First-principles data

rhombohedral antimony, +1% uniaxial deformation along [1-100] | PBE+D3(BJ) (remark: doubtful) | density of states within about 0.2 eV of the Fermi energy 0.090 states/eV per atom
Cr3Si-type Nb3Os | PBEsol | density of states within about 0.2 eV of the Fermi energy 0.658 states/eV per atom
Cd1 Ti2 (#139), (001) in-plane biaxial strain of +1.6% | r2SCAN | density of states within about 0.2 eV of the Fermi energy 0.586 states/eV per atom | mean Fermi velocity ⟨v_F⟩ 2.751 10⁵ m/s | isotropically averaged Drude plasma energy 2.917 eV | Drude plasma frequency for light polarized in the basal plane 2.932 eV | intraband plasma frequency ω_p (E ∥ c) 2.886 eV | product of resistivity and electron mean free path, averaged over directions 20.86 10⁻¹⁶ Ω m²
NiAs-type AuSn, (11-20) in-plane biaxial strain of +2% | PBE | density of states within about 0.2 eV of the Fermi energy 0.348 states/eV per atom | mean Fermi velocity ⟨v_F⟩ 10.98 10⁵ m/s | strain-induced change in total energy 3.942 meV/atom | avg. in-plane stress (+ = tension) 1.427 GPa
TiWRuAl (F-43m) | PBE | density of states within about 0.2 eV of the Fermi energy 1.252 states/eV per atom | mean Fermi velocity ⟨v_F⟩ 2.920 10⁵ m/s
Li (Fm-3m), +1.2% biaxial strain in the (110) plane | LDA | density of states within about 0.2 eV of the Fermi energy 0.503 states/eV per atom | mean Fermi velocity ⟨v_F⟩ 7.848 10⁵ m/s | isotropically averaged Drude plasma energy 6.564 eV | product of resistivity and electron mean free path, averaged over directions 9.529 10⁻¹⁶ Ω m² | strain-induced change in total energy 0.131 meV/atom | avg. in-plane stress (+ = tension) 0.231 GPa; vs expt.: unstrained Li (Im-3m): plasma energy = 6.4 eV (Drude fit to optical data)
MgAgAs-type LuAuSn | PBEsol | density of states within about 0.2 eV of the Fermi energy 0.072 states/eV per atom | Voigt–Reuss–Hill shear modulus 47.25 GPa | aggregate Young's modulus Y (VRH) 121.8 GPa | second-order elastic constant C11 147.8 GPa | second-order elastic constant C12 70.66 GPa | second-order elastic constant C44 54.14 GPa
cubic Laves phase YNi2 | LDA | density of states within about 0.2 eV of the Fermi energy 0.480 states/eV per atom | Voigt–Reuss–Hill shear modulus 57.26 GPa | aggregate Young's modulus Y (VRH) 152.1 GPa | second-order elastic constant C11 206.0 GPa | second-order elastic constant C12 117.9 GPa | second-order elastic constant C44 68.27 GPa
rhombohedral bismuth(10-11) surface (#166), 15.1 Å thick film | BLYP (remark: doubtful) | density of states within about 0.2 eV of the Fermi energy 0.216 states/eV per atom
D022 TiAl3 (I4/mmm), +2% uniaxial strain along [110] | PBE | density of states within about 0.2 eV of the Fermi energy 0.477 states/eV per atom | mean Fermi velocity ⟨v_F⟩ 4.338 10⁵ m/s | strain-induced change in total energy 4.438 meV/atom | stress along the uniaxial loading direction (positive for tension) 4.707 GPa
gamma-titanium aluminide, at 4 GPa | r2SCAN | density of states within about 0.2 eV of the Fermi energy 0.781 states/eV per atom | mean Fermi velocity ⟨v_F⟩ 4.151 10⁵ m/s | isotropically averaged Drude plasma energy 5.095 eV | Drude plasma frequency for light polarized in the basal plane 5.279 eV | intraband plasma frequency ω_p (E ∥ c) 4.705 eV | product of resistivity and electron mean free path, averaged over directions 8.914 10⁻¹⁶ Ω m²
Nb1 S4 W1, isolated sheet, biaxial in-plane strain ε = +2% | rSCAN | density of states within about 0.2 eV of the Fermi energy 0.380 states/eV per atom
hcp Sc (P63/mmc) | PBEsol | density of states within about 0.2 eV of the Fermi energy 1.912 states/eV per atom | mean Fermi velocity ⟨v_F⟩ 2.475 10⁵ m/s | isotropically averaged Drude plasma energy 3.946 eV | Drude plasma frequency for light polarized in the basal plane 3.220 eV | intraband plasma frequency ω_p (E ∥ c) 5.098 eV | product of resistivity and electron mean free path, averaged over directions 8.700 10⁻¹⁶ Ω m²
Ta2WCN2 (P3m1) | r2SCAN | density of states within about 0.2 eV of the Fermi energy 0.077 states/eV per atom
B11 TiCu, (110) in-plane biaxial strain of -3.6% | r2SCAN | density of states within about 0.2 eV of the Fermi energy 0.537 states/eV per atom | mean Fermi velocity ⟨v_F⟩ 4.183 10⁵ m/s | strain-induced change in total energy 36.68 meV/atom | avg. in-plane stress (+ = tension) -12.63 GPa
TaTiC2 (P-6m2) | r2SCAN | density of states within about 0.2 eV of the Fermi energy 0.275 states/eV per atom | mean Fermi velocity ⟨v_F⟩ 6.308 10⁵ m/s | isotropically averaged Drude plasma energy 4.949 eV | Drude plasma frequency for light polarized in the basal plane 3.732 eV | intraband plasma frequency ω_p (E ∥ c) 6.756 eV | product of resistivity and electron mean free path, averaged over directions 13.25 10⁻¹⁶ Ω m²
Ag1 Al2 Ti1(110) surface (#123), 4.1 Å thick film | PBEsol | density of states within about 0.2 eV of the Fermi energy 0.829 states/eV per atom
Hf1 Se1 Te1, isolated sheet, bilayer, parallel stacking, Te over Hf | PBE | density of states within about 0.2 eV of the Fermi energy 0.215 states/eV per atom
TaNbN (P4/nmm) | PBE | density of states within about 0.2 eV of the Fermi energy 0.604 states/eV per atom
AuCu3-type YIn3 (#221), -4.5% (001) biaxial strain, out-of-plane dimension fixed | WC | density of states within about 0.2 eV of the Fermi energy 0.442 states/eV per atom
AlB2-type molybdenum diboride, at 15 GPa | PBE | density of states within about 0.2 eV of the Fermi energy 0.470 states/eV per atom | mean Fermi velocity ⟨v_F⟩ 6.719 10⁵ m/s
A15 V3Au | r²SCAN+rVV10 | density of states within about 0.2 eV of the Fermi energy 1.599 states/eV per atom
rhodium aluminide (#194) | r2SCAN | density of states within about 0.2 eV of the Fermi energy 0.646 states/eV per atom | mean Fermi velocity ⟨v_F⟩ 5.257 10⁵ m/s
germanium, at 3 GPa | PBE | density of states within about 0.2 eV of the Fermi energy 0.014 states/eV per atom